Simulation summary

Formula & Symmetry & System & Theory & Remark & Result & measured \\
\hline
Ta2GeC & R3m & - & r2SCAN & - & mean atomic volume 14 Å³/atom & - \\
orthorhombic BaCu₂Se₂ & - & - & HSE06+D3 & - & calculated band gap 1.7 eV & optical gap = 1.8 eV (roughly, at room temperature, by optical transmission and diffuse reflectance, on a polycrystal) \\
TaRuO₄ & Cmmm, No. 65 & - & PBEsol+DMFT & - & calculated band gap 0.0 eV & - \\
TaMn & Pm-3m & - & PBEsol & - & total magnetic moment per atom 0.0 μB/atom & - \\
Gd₃FeO₆ & Cmc2₁, No. 36 & - & r²SCAN+U & - & calculated band gap 3.2 eV & - \\
Ba2V3O9 & P21 & at 300 K & r²SCAN+U & - & third- to second-order force ratio F_3/F_2 in percent at classical thermal displacements 15; 4ph percentage of the scattering rate of heat-carrying modes 23; percentage of κ_lat carried by phonon coherences 43 & - \\
Ba8ZrNb19O36 & P4/mmm & - & r2SCAN & - & total magnetic moment per atom 0.0 μB/atom & - \\
ZrGa₃ & I4/mmm, No. 139 & - & r2SCAN & - & bare plasma frequency ω_pl 5.22 eV; v_F,rms 8.30 ×10⁵ m/s; ρ_0 × λ 15.5 ×10⁻¹⁶ Ω m²; ω_p,min 4.87 eV; max. plasma freq. 5.38 eV; figure of merit ρλ along the optimal transport axis 15.1 ×10⁻¹⁶ Ω m² & - \\
Tm₂Fe₃Si₅ & P4/mnc, No. 128 & - & r2SCAN & - & density of states at the Fermi level 0.29 per eV per atom & - \\
Na₃InV₂O₈ & C2/m, No. 12 & - & r2SCAN & - & density of states effective mass for electrons 6.9 mₑ; effective density of states for electrons at T = 300 K 4.5e+20 cm⁻³; energy offset of the second conduction band from the first 0.29 eV; m_h 2.7 mₑ; hole density-of-states effective mass 3.4 mₑ; VB effective density of states at 300 K 1.6e+20 cm⁻³ & - \\
FePd₅Al₂ & Pbam, No. 55 & - & r2SCAN & - & Fe 3d orbital occupancy per atom 6.4; occupied Fe 3d band centre relative to E_F -3.69 eV; Pd 4d orbital occupancy per atom 9.3; occupied Pd 4d band centre relative to E_F -3.42 eV; Al 3p orbital occupancy per atom 2.1; occupied Al 3p band centre relative to E_F -4.10 eV & - \\
film of tetragonal Zr₂Si(211) on hexagonal YInO₃(112̄0) & - & - & r²SCAN+rVV10 & - & minimum atom–atom distance between film and substrate 2.05 Å; potential step due to the interface dipole 0.62 eV & - \\
MgMnRh2 & P4/mmm & - & r2SCAN & - & Mn 3d contribution to N(E_F) in states per eV per Mn atom 0.43; Rh 4d contribution to N(E_F) in states per eV per Rh atom 0.74 & - \\
Ni₃ZnAs₂ & P6/mmm, No. 191 & (0001)-oriented surface, no spin & r2SCAN & - & E_vac − E_F 5.0 eV & - \\
Ag2PbMnCl6 & R-3 & (10-10) surface, 7.7 Å film & HSE06 & - & surface IP 7.5 eV & - \\
HfNi3 & Pm-3m & u: 4.2, double counting: fixed, bands: pbesol, kelvin: 600 & PBEsol+DMFT at 600 K with U = 4.2 eV and a fixed double counting, paramagnetic & - & DMFT bandgap E_g in the PM phase 0.0 eV; DMFT mass enhancement 1/Z 1.04; Sommerfeld coefficient γ per formula unit from DMFT 3.4 mJ/(mol K²); maximum persistent local moment μ_loc (one Cartesian component, paramagnetic DMFT) 0.00 μB; largest equal-time local moment along one axis in DMFT 1.01 μB & - \\
amorphous Zr86Bi9Ti5 oxide & - & - & r²SCAN+rVV10 & a learned potential made the glass & average BEC of Bi 4.44 e; average BEC of O -2.60 e; average BEC of Ti 4.60 e; average BEC of Zr 5.22 e & - \\
(NH4)2RuCl6 & Fm-3m & - & r²SCAN+rVV10 & - & magnetic polarization J 0.10 T & - \\
SrLaPt₂P₂ & P3̄m1, No. 164 & -2% biaxial strain in the (0001) plane & r2SCAN & - & out-of-plane strain ε_⊥ for the (0001) orientation 1.626 % & - \\
film of cubic LaAlO₃(110) (distorted by relaxation) on W(110) [Im3̄m] & - & - & r²SCAN+rVV10 & this method missed its lab check & out-of-plane static dielectric constant of the film 27.5 & - \\
RuIrPdPt & P4mm, No. 99 & (101)-oriented surface, Ru-terminated, with Pt beneath and, on the other side, Ir-terminated, with Pd beneath & r2SCAN & - & γ_avg 2.47 J m-2; average tensile surface stress (τ_11 + τ_22)/2 3.4 N/m & - \\
Na2ZrO3 & C2/c & - & r2SCAN & - & density 3.438 g cm⁻³; ⟨d_NN⟩ 2.089 Å; unit-cell edge length a 10.10 Å; lattice constant b 6.655 Å; c 5.921 Å; lattice angle β of the conventional cell 115.9 ° & density = 4 g/cm³ \\
melt-quenched amorphous Ge₀.₂₁Si₀.₀₉Te₀.₂₄₅Se₀.₄₅₅ & - & - & a learned potential & - & density 4.254 g cm⁻³; number density 30.148 atoms/nm³; mean coordination number (MCN) 2.621 & - \\
MgNiFe2Mo2O8 & C2/m & - & r²SCAN+U & - & bulk modulus B 184 GPa & - \\